Simulation summary

crystal & symmetry & method & remark & result & experiment \\
\hline
tetragonal YAgPo$_{2}$ & P-42$_{1}$m & r2SCAN+rVV10 & - & calculated direct band gap 0.70 eV; calculated electronic band gap E$_{g}$ with SOC included 0.19 eV & - \\
matlockite-type BiOCl & - & r2SCAN & - & calculated direct band gap 3.43 eV & smallest direct gap 3.5 eV (298 K, optical absorption) \\
rhombohedral SrHgAl$_{2}$Br$_{8}$ & R-3 & HSE06 & - & calculated direct band gap 4.00 eV; calculated electronic band gap E$_{g}$ with SOC included 3.74 eV; calculated lowest direct bandgap including spin-orbit interaction 4.02 eV & - \\
K2LiTbCl6 & P21/c & HSE06 & 4f levels left out & calculated direct band gap 6.77 eV & - \\
monoclinic Cu$_{2}$ZnGeTe$_{2}$S$_{2}$ & C2 & HSE06 & - & calculated direct band gap 1.10 eV; theoretical density 5.31 g/cm^3; energy relative to competing phases 46 meV atom⁻¹ & - \\
Rb2(SH)Br & P21/m & HSE06 & - & calculated direct band gap 4.54 eV; calculated electronic band gap E$_{g}$ with SOC included 4.52 eV & - \\
RbNa3Ag2As2 & Pm & HSE06 & - & calculated direct band gap 1.57 eV; calculated electronic band gap E$_{g}$ with SOC included 0.98 eV & - \\
tetragonal Ba$_{5}$Sr$_{2}$Nb$_{3}$O$_{15}$ & I4 & HSE06 & - & calculated direct band gap 0.20 eV & - \\
tetragonal ordered MgSe$_{0.2}$S$_{0.8}$ & I4/mmm & HSE06 & - & calculated direct band gap 3.66 eV; calculated electronic band gap E$_{g}$ with SOC included 3.43 eV & - \\
triclinic Ag$_{10}$Ge$_{3}$S$_{11}$ & P-1 & HSE06 & - & calculated direct band gap 2.08 eV; calculated electronic band gap E$_{g}$ with SOC included 1.82 eV & - \\
Ba2PbWO6 & C2/m & HSE06 & - & calculated direct band gap 2.99 eV; calculated electronic band gap E$_{g}$ with SOC included 2.62 eV; calculated lowest direct bandgap including spin-orbit interaction 2.71 eV & - \\
orthorhombic Cs$_{2}$SnTe$_{3}$ & Cmce & HSE06 & - & calculated direct band gap 1.76 eV & - \\
TlAg2MoBr8 & P-1 & HSE06 & - & calculated direct band gap 1.45 eV & - \\
monoclinic As$_{16}$S$_{17}$ & P2 & HSE06+D3 & - & calculated direct band gap 2.16 eV; theoretical density 3.63 g/cm^3; energy relative to competing phases 32 meV atom⁻¹ & - \\
chalcopyrite CuAlSe$_{2}$ & - & r2SCAN & - & calculated direct band gap 1.50 eV & band gap 2.67 eV (295 K) \\
triclinic CuSO$_{4}$ & P-1 & HSE06 & - & calculated direct band gap 3.88 eV & - \\